By experiment, one obtains for K2SrTa2O7 (Ruddlesden-Popper type, I4/mmm, Z = 2) a volume of the unit cell of 343.3 Å³. Measurements on LaCu3Fe4O12 (cubic AA'3B4O12-type perovskite, Im-3, Z = 2) yield a volume of the unit cell of 410 Å³. By experiment, one obtains for Rb2LiFeF6 (12L elpasolite, Cs2NaCrF6 type, R-3m, hexagonal axes, Z = 6) a volume of the unit cell of 862 Å³. Measurements on YbBi2 (Cmcm, Z = 4, 295 K, powder XRD) yield a volume of the unit cell of 346.8 Å³. Measurements on Y3CuSiS7 (P63, 24 atoms per cell, single crystal, single-crystal X-ray diffraction) yield a volume of the unit cell of 475.6 Å³. By experiment, one obtains for Bi2Pt (Pa-3, 12 atoms per cell, diffraction) a volume of the unit cell of 301.1 Å³. By experiment, one obtains for ThS (face-centred cubic, Fm-3m, 8 atoms per cell) a volume of the unit cell of 183.4 Å³. By experiment, one obtains for TbMn2Si2 (ThCr2Si2 type, I4/mmm, Z = 2, powder, X-ray diffraction) a volume of the unit cell of 161.7 Å³. By experiment, one obtains for Y2NCl3 (C2/m, 24 atoms per cell, diffraction) a volume of the unit cell of 524.7 Å³. Measurements on Nd2Zn17 (R-3m, hexagonal axes, 57 atoms per cell, diffraction) yield a volume of the unit cell of 938.6 Å³. By experiment, one obtains for Gd2SeO2 (P-3m1, Z = 1, diffraction) a volume of the unit cell of 89.04 Å³. Measurements on NaYSe2 (NaFeO2 type, R-3m, hexagonal axes, 12 atoms per cell) yield a volume of the unit cell of 305.8 Å³. Measurements on C8H5N4NaO4 (P-1, 44 atoms per cell, 296 K, diffraction) yield a volume of the unit cell of 521.1 Å³. By experiment, one obtains for Li3NbO4 (C2/m, Z = 2, 20 K, diffraction) a volume of the unit cell of 150.2 Å³. By experiment, one obtains for PuZn2 (Cu2Mg type, Fd-3m, Z = 8, Zn-rich) a volume of the unit cell of 464.9 Å³. Measurements on MnC4N6 (Pnnm, 22 atoms per cell, 123 K, diffraction) yield a volume of the unit cell of 335.9 Å³. Measurements on La4Sb3 (I-43d, 28 atoms per cell) yield a volume of the unit cell of 893.1 Å³. By experiment, one obtains for AcOCl (PbFCl type, P4/nmm, Z = 2) a volume of the unit cell of 127.9 Å³. By experiment, one obtains for Ba2NaNi3O6 (Fmmm, Z = 8, diffraction) a volume of the unit cell of 1342 Å³. By experiment, one obtains for YCuSn (CaIn2 type, P63/mmc, Z = 2) a volume of the unit cell of 128.1 Å³. By experiment, one obtains for IrMo3 (A15, Pm-3n, Z = 2) a volume of the unit cell of 123.1 Å³. Measurements on NaTl (NaTl type, Fd-3m, 16 atoms per cell) yield a volume of the unit cell of 420.2 Å³. Measurements on FeS (NiAs superlattice, P-62c, Z = 12, stoichiometric, 12-molecule hexagonal supercell) yield a volume of the unit cell of 362.1 Å³. Measurements on H6C2SO2 (Cmcm, 44 atoms per cell, 4 K, diffraction) yield a volume of the unit cell of 405.8 Å³.